We ran optB86b-vdW on GaHgI3Br (P-1) and found that its density is 5.54 g/cm³.

When NaCl-type CaSe (at p = 4 GPa) is calculated with DFT (PBEsol), the volume is 23.7 Å³ per atom.

When rock-salt CaO (Fm-3m) is calculated with WC, the volume is 13.6 Å³ per atom. When it is measured, the volume is 13.91 Å³/atom (diffraction).

We ran DFT (r2SCAN) on CaSiB5 (P4mm) and found that its density is 2.41 g/cm³, its energy above competing phases is 252 meV/atom, its cohesive energy is 5.56 eV/atom and its states at Fermi level is 0.16 per eV per atom.